Simulation summary

We ran PBEsol, harmonic, at constant volume on LiMg2Pt2 in Immm and found that its harmonic heat capacity at 298 K by PBEsol is 112.5 J/(mol K).
When NaVMoO6 in #143 is calculated with PBEsol, harmonic, at constant volume, the harmonic heat capacity at 298 K by PBEsol is 165.6 J/(mol K).
We ran PBEsol, harmonic, at constant volume on KZnAs in #194 (element: K) and found that its harmonic heat capacity at 298 K by PBEsol is 72.0 J/(mol K).
We ran PBEsol, harmonic, at constant volume on antiperovskite Sc3InN in Pm-3m and found that its harmonic heat capacity at 298 K by PBEsol is 108.5 J/(mol K).
When gamma-LiFeO2 is calculated with PBEsol, harmonic, at constant volume, the harmonic heat capacity at 298 K by PBEsol is 79.6 J/(mol K). As measured, LiFeO2 (alloy, Fm-3m) has a heat capacity of 82.88 J/(mol K) (298.15 K, National Bureau of Standards selected value).
We ran PBEsol, harmonic, at constant volume on DyIrSi3 in #107 and found that its harmonic heat capacity at 298 K by PBEsol is 110.5 J/(mol K).
We ran PBEsol, harmonic, at constant volume on LaInBr4 in #141 and found that its harmonic heat capacity at 298 K by PBEsol is 147.0 J/(mol K).
We ran PBEsol, harmonic, at constant volume on HfSb2 in #140 (element: Sb) and found that its harmonic heat capacity at 298 K by PBEsol is 72.3 J/(mol K).
When B8 BaO is calculated with PBEsol, harmonic, at constant volume, the harmonic heat capacity at 298 K by PBEsol is 46.4 J/(mol K). As measured, BaO (Fm-3m) has a heat capacity of 47.3 J/(mol K) (298.15 K).
When BaHoNi2O6 in #146 is calculated with PBEsol, harmonic, at constant volume, the harmonic heat capacity at 298 K by PBEsol is 207 J/(mol K).
When YAl2C2 in #164 (element: Y) is calculated with PBEsol, harmonic, at constant volume, the harmonic heat capacity at 298 K by PBEsol is 91.5 J/(mol K).
When Na3VO4 in #121 is calculated with PBEsol, harmonic, at constant volume, the harmonic heat capacity at 298 K by PBEsol is 158.4 J/(mol K). Measurements on Na3VO4 (phase not stated) find a heat capacity of 164.85 J/(mol K) (298 K).
When Sm2ZnGe2 in #127 (element: Zn) is calculated with PBEsol, harmonic, at constant volume, the harmonic heat capacity at 298 K by PBEsol is 120.5 J/(mol K).
When CsPd2H in Fd-3m is calculated with PBEsol, harmonic, at constant volume, the harmonic heat capacity at 298 K by PBEsol is 77.6 J/(mol K).
We ran PBEsol, harmonic, at constant volume on ZrAs2 in #129 and found that its harmonic heat capacity at 298 K by PBEsol is 70.8 J/(mol K).
When AgBiOSe in P4/nmm is calculated with PBEsol, harmonic, at constant volume, the harmonic heat capacity at 298 K by PBEsol is 93.2 J/(mol K).
When Sc2ON in #166 (element: Sc) is calculated with PBEsol, harmonic, at constant volume, the harmonic heat capacity at 298 K by PBEsol is 77.2 J/(mol K).
When CsNbB2O6 in #8 (element: Cs) is calculated with PBEsol, harmonic, at constant volume, the harmonic heat capacity at 298 K by PBEsol is 164 J/(mol K).
We ran PBEsol, harmonic, at constant volume on Cs8Hf4AsF21 in #156 and found that its harmonic heat capacity at 298 K by PBEsol is 765 J/(mol K).
We ran PBEsol, harmonic, at constant volume on LuOCl in #129 and found that its harmonic heat capacity at 298 K by PBEsol is 64.2 J/(mol K).
We ran PBEsol, harmonic, at constant volume on La2LuScO6 in R3 and found that its harmonic heat capacity at 298 K by PBEsol is 207 J/(mol K).
We ran PBEsol, harmonic, at constant volume on BaMg2Sb2 in #139 (element: Ba) and found that its harmonic heat capacity at 298 K by PBEsol is 119.0 J/(mol K).
When U2V in #191 is calculated with PBEsol, harmonic, at constant volume, the harmonic heat capacity at 298 K by PBEsol is 71.1 J/(mol K).
We ran PBEsol, harmonic, at constant volume on Tb2AgZn in #123 and found that its harmonic heat capacity at 298 K by PBEsol is 98.0 J/(mol K).
When NaCuSe in #129 (element: Cu) is calculated with PBEsol, harmonic, at constant volume, the harmonic heat capacity at 298 K by PBEsol is 72.3 J/(mol K).
We ran PBEsol, harmonic, at constant volume on YBi in P63/mmc (element: Y) and found that its harmonic heat capacity at 298 K by PBEsol is 48.8 J/(mol K).
We ran PBEsol, harmonic, at constant volume on Ra2CdWO6 in #225 and found that its harmonic heat capacity at 298 K by PBEsol is 208 J/(mol K).
We ran PBEsol, harmonic, at constant volume on Si3O4NF in #8 and found that its harmonic heat capacity at 298 K by PBEsol is 135.9 J/(mol K).
We ran PBEsol, harmonic, at constant volume on WNiIr2 in Cmcm (element: Ni) and found that its harmonic heat capacity at 298 K by PBEsol is 94.8 J/(mol K).
When YRhB4 in #65 is calculated with PBEsol, harmonic, at constant volume, the harmonic heat capacity at 298 K by PBEsol is 100.8 J/(mol K).
When AlP2 in #205 is calculated with PBEsol, harmonic, at constant volume, the harmonic heat capacity at 298 K by PBEsol is 65.1 J/(mol K).
When TbCo2Si2 in #139 is calculated with PBEsol, harmonic, at constant volume, the harmonic heat capacity at 298 K by PBEsol is 108.0 J/(mol K).